Calculated properties

With r2SCAN, we obtain for Bi1 Mg4 Sn1 (C2/c, no. 15) an interband part of Im ε(ω) at a photon energy of 0.5 eV of 24, an interband part of Im ε(ω) at a photon energy of 0.75 eV of 9.4, an interband part of Im ε(ω) at a photon energy of 1 eV of 7.9, an interband part of Im ε(ω) at a photon energy of 1.25 eV of 12, an interband part of Im ε(ω) at a photon energy of 1.5 eV of 18 and an interband part of Im ε(ω) at a photon energy of 2 eV of 27. With r2SCAN, we obtain for LaCd3P3 (P63/mmc) an energy above the convex hull of 0.0 meV per atom, a cohesion energy of 3.15 eV atom⁻¹ and a crystallographic density Dx of 5.53 g/cc. Calculations on Hf2TiRh (P4/mmm) with PET-OMat-S (machine-learned potential) yield a frequency of the lowest Γ-point optical mode (negative values denote imaginary frequencies) of 87.79 cm-1. With PBEsol, we obtain for the (110) surface of Ba2 O7 V2 (C2/m, no. 12) (12.3 Å film) a surface ionization potential (IP) of 5.74 eV. Calculations on the (110) surface of Ba1 Mg8 Zn4 (I4/mmm, no. 139) with r2SCAN (remark: on the BaZn2 side of (110), C next to Ba, H to Ba and Mg) yield a CH4 dissociation barrier relative to the adsorbed molecule at the r2SCAN level of 1.72 eV, a r²SCAN barrier height Eb for dissociative chemisorption of gaseous CH4 of 1.582 eV, a final-state energy for CH4 dissociation onto adjacent sites (r2SCAN) of 0.80 eV and a r2SCAN TS energy for CH4 dissociation relative to the gas-phase molecule and clean surface of 1.58 eV. Calculations on Mn2AlB2 MAB phase (+1% uniaxial strain along [001]) with PBEsol yield a mean atomic volume of 8.9 Å³ per atom. Measurements on unstrained Mn2AlB2 (Cmmm) find a volume of 9.35 Å³/atom (diffraction). With r2SCAN, we obtain for Ba2 In1 La1 O5 (Cmc21, no. 36) (remark: signs depend on the cell's orientation) an electronic contribution to the Pockels coefficient r42 of -0.24 pm/V, an electronic contribution to the Pockels coefficient r13 of 0.42 pm/V, an electronic contribution to the Pockels coefficient r51 of 0.46 pm/V, an electronic contribution to the Pockels coefficient r23 of -0.22 pm/V and an electronic contribution to the Pockels coefficient r33 of 0.07 pm/V. With r2SCAN, we obtain for Mg1 Ru2 Si2 (P4/mbm, no. 127) a Fermi-level density of states of 0.33 per eV per atom. With r2SCAN+U, we obtain for Ni1 O6 Pd1 Pu1 (P-31c, no. 163) a calculated energy gap of 0.93 eV. Calculations on Mo1 O4 Sn1 (Cmmm, no. 65) with r2SCAN+U and HSE06 yield an ε∞ of 5.09, an ionic dielectric constant ε_ion of 10.1, a RI of 2.26, a Δn of 0.384, a reflectance in the transparent region below the gap of 0.149 and an αe of 9.83 Å³ per formula unit. With r2SCAN, we obtain for Ir1 Ni5 Ta1 Ti1 (Pmm2, no. 25) (-1% biaxial strain in the (010) plane) an a-axis lattice constant of 3.613 angstrom, a b-axis lattice constant of 3.747 angstrom, a lattice parameter c of 7.170 angstrom, a crystallographic density Dx of 12.22 g/cc, a mean nearest-neighbour distance of 2.524 angstrom and a minimum first-shell distance around Ir of 2.544 angstrom. With r2SCAN, we obtain for the (100) surface of Ba1 Bi1 F1 S2 (P4/nmm, no. 129) (10.3 Å film) a γ_surf of 0.56 J/m². With SevenNet-l3i5 (machine-learned potential), we obtain for Cd1 Te1 (P6422, no. 181) a Hill-averaged shear modulus GH of 12.67 GPa, a polycrystalline Young's modulus (Hill) of 34.45 GPa, an elastic constant C11 of 54.68 GPa, an elastic constant C12 of 29.67 GPa, an elastic constant C13 of 34.93 GPa and an elastic constant C33 of 62.14 GPa. Experimentally, Cd1 Te1 (F-43m) has a shear modulus of 14 GPa (polycrystal, 298 K). Experimentally, Cd1 Te1 (zincblende, F-43m) has a Young's modulus of 37 GPa. Calculations on Ca2 K2 Se6 U1 (C2/m, no. 12) with r2SCAN+rVV10 yield a modulus of the calcium nuclear quadrupole coupling e²Qq/h of 0.662 MHz, a highest Ca NQR frequency of 0.141 MHz, a uranium electric field gradient (Vzz) of 2.41 ×10²¹ V/m² and an EFG asymmetry parameter η at the U site of 0.47. Calculations on Ca2 In1 Pt4 Zn3 (P-4m2, no. 115) with r2SCAN (remark: metallic, and in good metals electrons carry most of the heat) yield a Pugh's ratio B/G of 4.16, a longitudinal sound velocity of 3.70 km/s, a shear wave velocity of 1.58 km/s, a Debye velocity of 1.78 km/s, a characteristic Debye temperature Θ of 198 K and a lower limit of lattice thermal conductivity of 0.53 W m-1 K-1. Calculations on the (130) surface of Ba1 Cu1 S3 Y1 (Cmcm, no. 63) (terminated by Cu over Ba) with r2SCAN yield a directionally averaged tensile surface stress of 0.8 N/m.